DFT results

## wurtzite InN [P63mc], -1.6% uniaxial strain along [11-20]
DFT-PBEsol results
remark: without LO-TO splitting
highest optical phonon frequency at Γ: 567 cm⁻¹
experiment: InN (F-43m): highest zone-centre phonon 457 cm⁻¹ (film, Raman scattering)

## alpha-RbN3
DFT (r2SCAN) results
remark: without LO-TO splitting
highest optical phonon frequency at Γ: 2101 cm⁻¹
experiment: highest zone-centre phonon 2008 cm⁻¹ (infrared)

## Ag3RbTe2 [P-3m1], (0001) biaxial strain, ε∥ = +1.6%, ε⊥ = 0
DFT (r2SCAN) results
remark: without LO-TO splitting
highest optical phonon frequency at Γ: 219 cm⁻¹

## AlNi [P63/mmc]
hybrid DFT (HSE06) results
remark: without LO-TO splitting
highest optical phonon frequency at Γ: 309 cm⁻¹

## Al2InMn [I4/mmm]
SevenNet-0 (machine-learned potential) results
remark: without LO-TO splitting
highest optical phonon frequency at Γ: 249 cm⁻¹

## W2V5Ta [I4/mmm]
DFT-PBEsol results
remark: without LO-TO splitting
highest optical phonon frequency at Γ: 290 cm⁻¹

## Y4SbP2Se [P2/m]
MACE-MPA-0 (machine-learned potential) results
remark: without LO-TO splitting
highest optical phonon frequency at Γ: 271 cm⁻¹

## Rh6Y2BC [Fm-3m]
DFT (r2SCAN) results
remark: without LO-TO splitting
highest optical phonon frequency at Γ: 628 cm⁻¹